* orthorhombic CuCrMg14 (Amm2, no. 38): r²SCAN electric field gradient V_zz at Cu -1.49 ×10²¹ V/m², EFG asymmetry parameter η at the Cu site 0.08, magnitude of the Cu quadrupole coupling constant 7.91 MHz, highest NQR transition frequency for Cu 3.96 MHz
* orthorhombic PaPtRbTe3 (Cmcm, no. 63): r2SCAN+rVV10 electric field gradient V_zz at Rb -1.04 ×10²¹ V/m², EFG asymmetry parameter η at the Rb site 0.91, magnitude of the Rb quadrupole coupling constant 3.37 MHz, highest NQR transition frequency for Rb 1.90 MHz
* Rh2Zn (Cm): HSE06 computed E_gap 0.00 eV
* Cs2RbGaSb2 (Ibam): r2SCAN+rVV10 electric field gradient V_zz at Cs -9.60 ×10²¹ V/m², EFG asymmetry parameter η at the Cs site 0.59, magnitude of the Cs quadrupole coupling constant 0.796 MHz, highest NQR transition frequency for Cs 0.164 MHz, electric field gradient V_zz at Rb -7.27 ×10²¹ V/m², EFG asymmetry parameter η at the Rb site 0.49
* orthorhombic Am3CeAs4 (Cmmm, no. 65): r2SCAN+rVV10 formation enthalpy -1.43 eV per atom
* orthorhombic Ti6Ta3ZrHf2 (Cmmm, no. 65): PBEsol minimum optical phonon frequency ω_min at the Γ point (imaginary modes negative) 17.48 cm⁻¹
* wolframite-type scandium orthotantalate: r²SCAN median energy of optical excitations 8.189 eV
* β-beryllium diiodide, for T = 600 K: r2SCAN+rVV10 phonon thermal conductivity in the a direction inside one 100 nm grain 0.36 W/(m K), lattice contribution to the thermal conductivity along b within one grain of size 100 nm 0.36 W/(m K), intragranular κ_lat along the c axis (grain size 100 nm) 0.50 W/(m K)
* CrSb(PO4)2 (P21/m): r2SCAN+U Cr 3d PDOS per atom integrated over occupied states 4.0, normalized first moment of the occupied Cr 3d projected density of states about the VBM -2.21 eV, Sb 5s PDOS per atom integrated over occupied states 1.7, normalized first moment of the occupied Sb 5s projected density of states about the VBM -5.67 eV, Sb 5p PDOS per atom integrated over occupied states 1.3, normalized first moment of the occupied Sb 5p projected density of states about the VBM -4.62 eV
* rock salt cadmium(II) selenide, -2% biaxial strain parallel to (001): r²SCAN electronic DOS in a window of about ±0.2 eV centered on the Fermi energy 0.135 states/eV per atom, ΔE vs. the undeformed cell 8.833 meV/atom, average in-plane normal stress (+ tensile, − compressive) -3.037 GPa
* tetragonal TiMnSr2O6 (P4/mmm, no. 123): r2SCAN+U electric field gradient V_zz at Sr 0.044 ×10²¹ V/m², EFG asymmetry parameter η at the Sr site 0.00, magnitude of the Sr quadrupole coupling constant 0.325 MHz, highest NQR transition frequency for Sr 0.054 MHz, electric field gradient V_zz at Mn -4.70 ×10²¹ V/m², EFG asymmetry parameter η at the Mn site 0.00
* trigonal Pd5CaC3 (P-3, no. 147): the learned potential PET-OMATPES, at its own relaxed structure and not DFT's volume after relaxation with a machine learning potential 13.91 A^3/atom, formation energy from a machine learning potential at its own optimized geometries -0.190 eV per atom, MLIP energy above competing phases (MLIP-relaxed structures) 64 meV/atom
* monoclinic CdSn2Pb3S6 (C2/m, no. 12): PET-OMAD-S (machine-learned potential) K_0 56 GPa
* CuGa2 on an AlSb(001) substrate: r²SCAN interfacial energy γ 0.79 J/m2
* TiIrNiZn (I-4m2): PBEsol minimum optical phonon frequency ω_min at the Γ point (imaginary modes negative) 157.8 cm⁻¹, basal-plane ρ_e-ph at 300 K 49.37 micro-ohm cm, phonon-limited resistivity along the c axis at 300 K 4.786 micro-ohm cm, λ 0.212, electron mean free path at 300 K 9.977 nm
* rhombohedral Sc2GeBr2 (R-3m, no. 166), for T = 300 K: r2SCAN+rVV10 frequency below which phonons contribute 50% of κ_L in 100 nm grains 71 cm⁻¹, frequency below which phonons contribute 90% of κ_L in 100 nm grains 157 cm⁻¹
* cubic AlIrOsHf (F-43m, no. 216): PBEsol minimum optical phonon frequency ω_min at the Γ point (imaginary modes negative) 174.5 cm⁻¹
* rhombohedral thallium bismuth disulfide (R3m, no. 160): PBEsol Θ_D (elastic) 177.8 K
* triclinic MnS5F (P1, no. 1): r2SCAN+rVV10 theoretical density 2.71 g/cm3
* Ce(HCO2)3 (R3m): r2SCAN+U (remark: without LO-TO splitting) top zone-centre optical mode 3028 cm⁻¹; vs experimental value: Ce(HCO2)3 (R3m): highest zone-centre phonon 2910 cm⁻¹ (nanostructure, FT-IR absorption)
* non-crystalline Si0.94La0.06O1.09N0.59: r2SCAN+rVV10 (remark: a learned potential made the glass) specific heat capacity in the harmonic approximation at 100 K 0.209 J/g·K, specific heat capacity in the harmonic approximation at 150 K 0.345 J/g·K, specific heat capacity in the harmonic approximation at 200 K 0.464 J/g·K, specific heat capacity in the harmonic approximation at 250 K 0.566 J/g·K, specific heat capacity in the harmonic approximation at 300 K 0.652 J/g·K, specific heat capacity in the harmonic approximation at 400 K 0.782 J/g·K
* tetragonal Sc5Sb4S (001) (I4/mmm, no. 139), 14.2 Å thick film: optB88-vdW electronic DOS in a window of about ±0.2 eV centered on the Fermi energy 0.283 states/eV per atom
* orthorhombic NiRu6Ta5 (Immm, no. 71): PBEsol formation enthalpy -0.30 eV per atom
* orthorhombic Al2GaMg2 (Cmmm, no. 65): r²SCAN abs. cross section per particle volume (small sphere in water, 400–700 nm) 5.5 μm²/μm³, abs. cross section per particle volume (small sphere in water, 700–1350 nm) 1.6 μm²/μm³
* monoclinic TiHfN2 (C2/m, no. 12): PBEsol V/N 10.4 A^3/atom
* monoclinic Y15LuO24 (C2, no. 5), for T = 600 K: r²SCAN frequency at 50% cumulative lattice thermal conductivity 59 cm⁻¹, frequency at 90% cumulative lattice thermal conductivity 127 cm⁻¹
* CuAlTeO6 (P42nm), (100) surface, ending in 3 O over CuAlTe, pattern: 1 of 2 that end so, from the bulk band edges: HSE06 surface electron affinity 6.84 eV
* monoclinic GeSb4S7 (P21/m, no. 11), antisite Sb on the Ge sublattice: r2SCAN+rVV10 with HSE06 band edges (+/-) transition level above the valence band 1.46 eV, (+/-) transition level below the conduction band 0.17 eV
* cubic Co2MnMo (Fm-3m, no. 225): r²SCAN Drude plasma frequency 3.40 eV, square root of the mean-square Fermi velocity 4.34 ×10⁵ m/s, ρλ 18.8 ×10⁻¹⁶ Ω m², spin polarization of the current 12 %
* cubic SnNi4U (F-43m, no. 216): r²SCAN V/N 14.4 A^3/atom
* tetragonal Mn2ThSi2 (I4/mmm, no. 139): r²SCAN unscreened Drude plasma energy 2.40 eV, unscreened plasma energy (minimum over polarisation directions) 2.12 eV, lowest-energy plasmon 15.98 eV, total solar absorptance of an opaque surface 48 %, VLT (10 nm film) 24 %, width of the hyperbolic frequency range 0.00 eV
* tetragonal zirconium monosulfide (P4/nmm, no. 129): r²SCAN Zr-projected ⟨ω_ph⟩ 138 cm⁻¹, S-projected ⟨ω_ph⟩ 260 cm⁻¹